First-principles data

[r2SCAN+rVV10] platinum iridium telluride PtIrTe3 in R-3m, no. 166: current spin polarisation (positive for majority spin) = 0.0 %, vF (rms) = 6.05 10⁵ m/s, lowest plasma frequency ωp along any direction = 3.06 eV, ρ × λ = 15.6 10⁻¹⁶ Ω m², product of bulk resistivity and mean free path along the most favourable axis = 12.3 10⁻¹⁶ Ω m², highest ρλ among the transport axes = 33.0 10⁻¹⁶ Ω m²
[DFT (LDA)] α-Ti in P63/mmc, -3.6% biaxial strain in the (0001) plane: electronic density of states near the Fermi level (within about 0.2 eV) = 1.121 states/eV per atom, directionally averaged bare plasma frequency = 3.726 eV, Drude plasma frequency for light polarized in the basal plane = 3.514 eV, Drude plasma energy ħω_p along the c axis = 4.118 eV, mean ρ0 × λ over crystal directions = 11.34 10⁻¹⁶ Ω m², (ρλ)_ab = 13.59 10⁻¹⁶ Ω m²; vs measured: unstrained Ti (P63/mmc): plasma energy = 2.52 eV (Drude fit by eye to infrared optical constants)
[DFT-r2SCAN] BeC2Li2N4 in I-42d, no. 122: r2SCAN high-frequency relative permittivity = 2.67
[DFT-r2SCAN] Li-Ga compound Li5Ga2 in C2/m, no. 12: theoretical density = 2.65 g cm⁻³, energy relative to competing phases = 30 meV/atom, cohesion energy = 2.18 eV per atom, DOS at EF = 0.25 per eV per atom
[DFT-r2SCAN] Li3AlAs2 in Ibam: magnetic moment per atom = 0.00 μB per atom
[DFT-HSE06] AsFe3Se3V3 in R3m, no. 160: calculated band gap = 0.00 eV
[DFT-PBE] silver metavanadate in Cmme, no. 67: theoretical density = 3.06 g cm⁻³, cohesion energy = 5.15 eV per atom; vs measured: AgVO3 (orthorhombic): density = 5200 kg/m³
[DFT-HSE06] potassium barium scandium fluoride KBaScF6 in P3, no. 143: calculated band gap = 9.29 eV
[GW (G0W0@r2SCAN)] rubidium platinum selenide RbPt2Se3 in R-3m, no. 166: calculated band gap = 1.75 eV
[DFT-PBEsol] Au-Ag-Cd compound AuAg2Cd in P-3m1, no. 164: C13 = 87.54 GPa, C33 = 182.6 GPa, C44 = 27.46 GPa, directionally averaged bare plasma frequency = 7.836 eV, Drude plasma frequency for light polarized in the basal plane = 7.779 eV, Drude plasma energy ħω_p along the c axis = 7.949 eV
[DFT-PBEsol] w-boron nitride in P63mc, no. 186, shear strain of +1.5% between the [1-100] and [0001] directions: polycrystalline P-wave velocity = 16.09 km s⁻¹, speed of sound (shear waves, polycrystal) = 10.56 km s⁻¹, θD from elastic constants = 1908 K; vs measured: unstrained BN (wurtzite, P63mc): longitudinal speed of sound = 16000 m/s (orientational average, inelastic X-ray scattering), transverse speed of sound = 11450 m/s (orientational average, inelastic X-ray scattering), Debye temperature = 1400 K (300 K)
[HSEsol] TiSiC2 in P-4m2, -2.4% biaxial strain in the (110) plane, other dimensions held (remark: doubtful: the step to a band edge, which was taken from another method's bands, may not hold here): calculated lowest direct band-gap energy E_dir = 1.514 eV
[DFT-r2SCAN] SrCaPb in Pnma: average electron effective mass = 0.26 mₑ
[r2SCAN+D4] rhombohedral perovskite AlBiO3: volume = 11.0 Å^3/atom
[DFT (LDA)] strontium manganese oxide Sr2MnO4, thin film exposing the (001) face, thickness ≈ 12 Å (remark: not the ground state; doubtful): electronic density of states near the Fermi level (within about 0.2 eV) = 0.141 states/eV per atom, spin polarization P close to the Fermi level = 92.05 %
[DFT-r2SCAN] HfSTe, ultrathin sheet, bilayer, 180° twist, S on top of Hf: electron affinity = 5.29 eV
[DFT-r2SCAN] sodium bismuth indium oxide NaBi2InO6 in P21, no. 4, temperature: 300: r2SCAN Boltzmann-transport lattice thermal conductivity κl along the best-conducting direction at 300 K = 1.57 W/m-K, mean κ_lat at 300 K with no phonon–isotope scattering (r2SCAN phonon BTE) = 1.44 W/m-K, relative weight of four-phonon processes in the scattering of heat-conducting phonons at 300 K (r2SCAN Boltzmann transport) = 20 %, phonon MFP at 50% of cumulative κL at 300 K from the Boltzmann transport equation with r2SCAN = 23.9 nm
[PET-OMAD-S (machine-learned potential)] FeSi-type ruthenium monosilicide in P213, no. 198: polycrystalline P-wave velocity = 6.232 km s⁻¹, speed of sound (shear waves, polycrystal) = 3.303 km s⁻¹, θD from elastic constants = 468.9 K
[DFT-r2SCAN] PdCu2Zn in P4/mmm: volume = 12.8 Å^3/atom
[PET-OMAD-S (machine-learned potential)] V-W compound V3W in Fm-3m, no. 225: GH = 30.77 GPa, E_VRH = 87.72 GPa, highest phonon frequency at q = 0 for the cell used in the calculation = 293.5 cm-1, alloy formation energy referenced to the Im-3m phases of vanadium and tungsten = -51.30 meV/atom, polycrystalline Poisson's ratio ν (Hill average) = 0.425, polycrystalline P-wave velocity = 4.805 km s⁻¹
[r2SCAN+U (U by linear response)] lithium iron chromium oxide Li4Fe3CrO8 in C2/m, no. 12: r2SCAN+U band gap (on-site term only, from r2SCAN linear response) = 2.98 eV
[r2SCAN+U] iron molybdenum oxide Fe2MoO6 in P42/mnm, no. 136: theoretical density = 5.26 g cm⁻³, energy relative to competing phases = 43 meV/atom
[DFT-r2SCAN] In2O7P2 in P21/c, no. 14: magnetic moment per atom = 0.00 μB per atom
[DFT-r2SCAN] potassium magnesium carbide K2MgC4 in I-42d, no. 122: r2SCAN high-frequency relative permittivity = 2.67
[DFT-r2SCAN] beta-lithium orthovanadate: volume = 10.5 Å^3/atom; vs measured: volume = 10.65 Å³/atom (diffraction)
[r2SCANh] LuCu2ScO4 in P-3m1: enthalpy of formation = -2.61 eV per atom
[AMSET (r2SCAN's bands fitted to HSE06's, with spin-orbit coupling)] Al4B2O9 in Cmc21, no. 36, temperature: 300, bands: hse06, carriers: holes, doping: 19: Seebeck coefficient calculated with AMSET at 300 K and a hole concentration of 10¹⁹ cm⁻³ = 485 uV/K, p-type PF_max (AMSET, 300 K) = 7.7 μW/(cm K²), maximum p-type thermoelectric figure of merit at 300 K (assumed κL) = 0.20
[DFT (LDA)] rubidium fluorosilicate in Fm-3m, no. 225: calculated band gap = 7.71 eV
[r2SCAN+U] NiO6RuSb in P-421m, no. 113: theoretical density = 6.44 g cm⁻³, DOS at EF = 0.037 per eV per atom
[DFT-r2SCAN] lithium iron molybdenum oxide Li3FeMoO5 in P-1, no. 2: calculated Eg (direct) = 0.22 eV
[r2SCAN+U] strontium iron oxide Sr9FeO10 in R-3m, no. 166: theoretical density = 5.11 g cm⁻³
[DFT-r2SCAN] bismuth cadmium tantalum oxide Bi2CdTa2O9 in I4/mmm, no. 139: hole effective mass in the heaviest direction = 36.09 mₑ, energy separation to the next band at the valence band maximum = 0.48 eV, minimum energy separation to the next conduction band for states near the CBM = 0.60 eV, smallest energy separation to the next band among states near the valence band maximum = 0.33 eV